{"compound": "KCoTaS3", "space_group": "P21/m", "method": "r2SCAN", "volume per atom [Å^3/atom]": 20.4}
{"compound": "Tl2Zn(H2P2O7)2·2H2O", "space_group": "P-1", "method": "r2SCAN", "volume per atom [Å^3/atom]": 11.9}
{"compound": "MgCd2Zn3S6", "space_group": "P3m1", "system": "P3m1 ordering, 14% unlike pairs", "method": "r2SCAN", "volume per atom [Å^3/atom]": 21.9}
{"compound": "D023 MnPd3", "space_group": "I4/mmm", "system": "-1% biaxial strain in the (100) plane", "method": "PBEsol", "volume per atom [Å^3/atom]": 14.3, "experiment": "unstrained MnPd3 (I4/mmm): volume = 14.83 Å³/atom (diffraction)"}